First-principles data

| crystal | symmetry | functional | Eem(Mn²⁺) [eV] |
|---|---|---|---|
| SrMgB2O5 | P21 | a hybrid's calculation of manganese's light (HSE06 ΔSCF on r²SCAN+U's structure, scaled to measurement) | 1.89 |